formula  symmetry  case  method  volume [Å³ per atom]  experiment
triclinic C14H10O5  No. 2  -  r2SCAN+rVV10  8.8  -
tetragonal K4SSe  No. 123  -  MS-B86bl  38.4  -
thortveitite-type Sc2Ge2O7  C2/m  -  r2SCAN+D3(BJ)  12.4  -
monoclinic SnCaBa2Se3S  No. 6  -  optB88-vdW  31.6  -
monoclinic InH2F5  No. 11  -  HSE06+D3  12.9  -
tetragonal ZnNiCo2C  No. 123  -  r2SCAN  10.5  -
tetragonal Zn3Ba2As2O2  No. 139  -  r2SCAN  19.2  -
monoclinic Sb4TeSe5  No. 8  -  BEEF-vdW  30.7  -
LiPbBiBr6  P-31c  -  r2SCAN+rVV10  31.6  -
tetragonal Ti3B2  No. 127  -  r2SCAN  11.8  -
tetragonal TiZrHfSiO8  No. 82  -  r2SCAN  10.2  -
La2CuAu  Amm2  -  r2SCAN  26.6  -
Nb3Se5Cl7  P21/m  -  MS2  27.9  volume 24.81 Å³/atom (diffraction)
monoclinic NbBaS4  No. 15  -  r2SCAN+rVV10  25.2  -
monoclinic CuAlSSe  No. 12  -  HSE06  18.3  -
monoclinic NbO2  No. 14  -  r2SCAN  12.1  NbO2 (I41/a): volume 11.71 Å³/atom (diffraction)
tetragonal RuCo3Y2Ge4  No. 115  -  PBEsol  15.8  -
tetragonal InCd  No. 109  -  PBEsol  23.9  -
orthorhombic NpAcPO2  No. 63  -  r2SCAN  19.3  -
La2Sn1.5Zr0.5O7  No. 227  statistically disordered mixed crystal  r2SCAN  14.1  -
K2Te  Fm-3m  +1.5% uniaxial strain along [001]  PET-MAD-S 1.6 (machine-learned potential)  45.5  unstrained K2Te (Fm-3m): volume 45.15 Å³/atom (diffraction)
cubic Ti2PbSrO6  No. 225  -  r2SCAN  12.1  -
Ce4Tm11S22  C2/m  -  r2SCAN  23.2  -
LaYAl2  Fm-3m  -  r2SCAN  25.5  -